First-principles data

When chalcopyrite AgInTe$_{2}$ is calculated with r2SCAN, the a-axis lattice thermal conductivity at room temperature (r2SCAN, phonon BTE) is 1.83 W/m-K, the κ$_{lat}$,b (300 K, BTE, r2SCAN) is 1.83 W/m-K, the c-axis phonon thermal conductivity κ$_{ph}$ at room temperature (Boltzmann transport equation, r²SCAN meta-GGA) is 2.01 W/m-K, the Λ$_{50}$ at room temperature (phonon BTE, r2SCAN) is 138.1 nm, the directionally averaged lattice thermal conductivity κ$_{l}$ at room temperature for a monoisotopic composition (Peierls–Boltzmann equation, r2SCAN) is 1.89 W/m-K and the four-phonon scattering rate of heat-carrying phonons normalized to their total rate at room temperature (Boltzmann equation, r2SCAN functional) is 30.1 %. When it is measured, the thermal conductivity is 1.57 W/(m K) (polycrystal, 295 K, less the electrons' part, laser flash) and the thermal conductivity is 0.015 W/(cm K) (chalcopyrite).
We ran PBEsol on rock-salt RbCl [Fm-3m] and found that its zone-center TO phonon frequency is 113 cm⁻¹. In experiments on it, the zone-centre TO phonon is 116 cm⁻¹ (infrared reflectivity oscillator fit).
We ran PBEsol on Cu$_{2}$GaMnSe$_{4}$ [C2] and found that its N(E) within ~0.4 eV of E$_{F}$ is 0.323 states/eV per atom, its spin polarization near the Fermi level is 79.59 %, its maximum local spin moment is 3.815 μB and its total-energy difference E − E(ordered I$\bar{4}$2m) is -2.507 meV per atom.
We ran r2SCAN+U on As$_{2}$O$_{8}$PuTl [C2/m] and found that its principal EFG component V$_{zz}$ at the Tl site is -8.50 ×10²¹ V/m², its electric field gradient asymmetry η at the thallium nucleus is 0.07, its principal EFG component V$_{zz}$ at the As site is -12.0 ×10²¹ V/m², its electric field gradient asymmetry η at the arsenic nucleus is 0.25, its As quadrupolar coupling constant C$_{Q}$ (absolute value) is 90.5 MHz and its highest zero-field quadrupole resonance frequency of the As nuclei is 45.7 MHz.
We ran r2SCAN+rVV10 on CaSc$_{2}$Se$_{4}$ [P2/m] and found that its square root of the per-axis mean-square displacement (MSD) of Ca at 298 K is 0.097 angstrom, its square root of the per-axis mean-square displacement (MSD) of Sc at 298 K is 0.091 angstrom and its square root of the per-axis mean-square displacement (MSD) of Se at 298 K is 0.089 angstrom.
When hexagonal B$_{2}$Ta is calculated with r2SCAN, the atomic volume is 9.1 Å³/atom. When it is measured, the volume is 8.98 Å³/atom (diffraction).
When B$_{4}$Co$_{4}$Zn [Immm] is calculated with r2SCAN, the heat of formation is -0.19 eV atom⁻¹.
We ran r2SCAN+U on MgNiMn3O8 [R-3m] and found that its local magnetic moment on Ni is -1.70 μB and its local magnetic moment on Mn is 2.69 μB.
When L12 TiPd3 [Pm-3m] is calculated with r2SCAN, the average atomic basin volume of titanium from Bader analysis is 9.6 Å3 and the average atomic basin volume of palladium from Bader analysis is 16.5 Å3.
We ran optB88-vdW on Yb2PdIr3 [R-3m] (remark: doubtful: it includes the strain energy of another functional's geometry) and found that its ΔE$_{mix}$ vs. Fd$\bar{3}$m YbIr$_{2}$ and Fd$\bar{3}$m YbPd$_{2}$ is 21.06 meV per atom.
When BKO$_{2}$ [R$\bar{3}$c] is calculated with r2SCAN, the pressure coefficient of the band gap dE_g/dP is 130 meV/GPa, the calculated volume deformation potential of the band gap a$_{V}$ is -4.31 eV, the calculated a$_{V}$ (lowest direct gap) is -4.31 eV and the bulk modulus under hydrostatic loading is 33.3 GPa.
We ran r2SCAN on AlAu$_{5}$Cu$_{2}$(010) [Pbam] and found that its surface formation energy is 1.14 J/m2.